We ran r²SCAN + SOC on Fe$_8$LaSi$_5$ (I4/mcm, No. 140) and found that its magnetic anisotropy constant is -0.79 MJ/m³, its magnetic anisotropy energy is -0.12 meV per magnetic atom and its spin magnetisation is 1.15 T.
When Bi$_4$GeSTe$_6$ (P-3m1, No. 164) is calculated with r²SCAN+rVV10, the lowest optical phonon at the zone centre (negative if imaginary) is 13.50 cm⁻¹.
We ran r2SCAN meta-GGA on AuPd (P2/m, No. 10) and found that its states at Fermi level with spin-orbit coupling is 0.64 per eV per atom.
We ran r²SCAN+U on Mn$_5$O$_{16}$Ti$_3$ (Cm, No. 8) and found that its bulk over shear modulus is 1.76, its longitudinal sound speed is 7.62 km/s, its transverse sound speed is 4.33 km/s, its mean sound speed is 4.81 km/s, its Debye temperature is 653 K and its minimum lattice thermal conductivity is 1.9 W/(m K).
We ran r2SCAN meta-GGA on ScTi$_2$W (P4/mmm, No. 123) and found that its permittivity at 633 nm (ε1) is 5.6 and its permittivity at 633 nm (ε2) is 20.
When the rhombohedral PdCoO$_2$(0001)/rock-salt NaH(100) interface is calculated with r²SCAN+rVV10, the shortest distance across is 1.62 Å and the interface dipole is 3.93 eV.
When the (001) surface of Sr2MnO4 (I4/mmm) is calculated with r2SCAN meta-GGA, the surface ionization energy is 3.74 eV.
When PdTi$_3$V (Ima2, No. 46) is calculated with r2SCAN meta-GGA, the plasma frequency is 1.72 eV, the rms Fermi velocity is 1.55 ×10⁵ m/s, the resistivity times mean free path is 28.7 ×10⁻¹⁶ Ω m², the lowest plasma frequency is 1.46 eV, the highest plasma frequency is 2.07 eV and the resistivity times mean free path along best axis is 20.3 ×10⁻¹⁶ Ω m².
We ran r2SCAN meta-GGA on Au$_2$CaGa$_2$Zr (P-6m2, No. 187) and found that its mean Bader charge (Ca) is 1.46 e, its mean Bader charge (Zr) is 1.62 e, its mean Bader charge (Au) is -1.35 e and its mean Bader charge (Ga) is -0.19 e.
We ran HSE06 hybrid DFT on Ba8AuP5 (I-4) and found that its calculated band gap is 1.50 eV.
We ran SevenNet-0 (machine-learned potential) on CdNi (Pnma, No. 62) and found that its lowest optical phonon at the zone centre (negative if imaginary) is 49.38 cm⁻¹.
We ran r²SCAN+rVV10 on Fm-3m LiF(100) on Pm-3m KTaO3(100) and found that its work of separation is 0.380 J/m², its shortest distance across is 1.96 Å and its interface dipole is 0.999 eV.
When Al$_2$CuPt$_9$ (P4/mmm, No. 123) is calculated with r2SCAN meta-GGA, the volume is 14.6 Å³/atom.
When Co3Rh2 (Immm) is calculated with r2SCAN meta-GGA, the nearest neighbours (Co–Co) is 2.54 Å and the nearest neighbours (Co–Rh) is 2.55 Å.
When scheelite strontium tungstate (-1.5% axial strain in the [110] direction) is calculated with GGA-PBEsol, the lowest optical phonon at the zone centre (negative if imaginary) is 66.78 cm⁻¹, the mean electronic relative permittivity is 3.639 and the long-wavelength refractive index (mean over directions) is 1.908. Measurements on unstrained SrWO4 (scheelite, I41/a) find a refractive index of 1.8897 (single crystal, at 632.8 nm, in the basal plane, minimum deviation prism).
We ran GGA-PBEsol on AlI$_4$LiNa$_2$ (I4/mmm, No. 139) and found that its bulk modulus is 19 GPa.
When Fe$_2$LaO$_6$Sr (Fm-3m, No. 225) is calculated with MS-PBEl, the energy of formation is -2.19 eV/atom.
We ran r²SCAN+U on FeO$_6$SbTi (P4$_2$nm, No. 102) and found that its distance to the next valence band of its spin is 0.29 eV.
When Mg2Ta2O7 (P21/c) is calculated with r2SCAN meta-GGA, the net moment is 0.00 μB/atom.
When Ag$_5$Au$_4$Sn (C2/m, No. 12) is calculated with r2SCAN meta-GGA, the colour CIELAB (L*) is 89, the colour CIELAB (a*) is 0.00, the colour CIELAB (b*) is 10 and the colour CIELAB (C*) is 10.
When a selenium substitutional on antimony (Se$_{\mathrm{Sb}}$) in Ca$_2$Sb (I4/mmm, No. 139) (growth conditions giving the lowest defect formation energy) is calculated with r²SCAN+rVV10 with HSE06 band edges (remark: further charges may be stable), the formation energy with Fermi level at valence band top (charge +1) is 0.45 eV.
We ran r2SCAN meta-GGA on zircon-type bismuth vanadate and found that its isochoric specific heat at 298 K is 0.357 J/(g K).
When ordered Hf$_{0.5}$Ti$_{0.5}$NiGe$_2$ (P4mm, No. 99) is calculated with r2SCAN meta-GGA, the volume is 15.1 Å³/atom.
When CuSe$_2$Te$_2$ (C2/c, No. 15) is calculated with r²SCAN+rVV10, the energy of formation is -0.01 eV/atom.
We ran r2SCAN meta-GGA on HgAl4Sb4S (R3m) and found that its bulk modulus is 55 GPa.
When the Cu/Re interface is calculated with r2SCAN meta-GGA, the interface energy is 1.16 J/m² and the work of separation is 3.17 J/m².
When Cu$_2$S$_4$SiSr (I-42m, No. 121) is calculated with HSE06 hybrid DFT, the calculated band gap is 2.55 eV. As measured, Cu2S4SiSr (P3121) has a band gap of 3.04 eV (powder, 295 K, diffuse reflectance).
We ran r2SCAN meta-GGA on RhPb2 (I4/mcm) and found that its states at Fermi level with spin-orbit coupling is 0.49 per eV per atom.
We ran r2SCAN meta-GGA on CuErO$_8$W$_2$ (P2/c, No. 13) and found that its energy of formation is -2.48 eV/atom.
When SrPt2O4 (P-1) is calculated with r2SCAN meta-GGA, the states at the Fermi level is 0.20 per eV per atom.
We ran r2SCAN meta-GGA on CMg$_{23}$Y$_6$ (Fm-3m, No. 225) and found that its elastic constant (C11) is 64.5 GPa, its elastic constant (C12) is 33.4 GPa and its elastic constant (C44) is 37.2 GPa.
When AgRbS$_3$ (C2/c, No. 15) is calculated with DD-r²SCANH with spin-orbit coupling, the calculated band gap is 2.60 eV.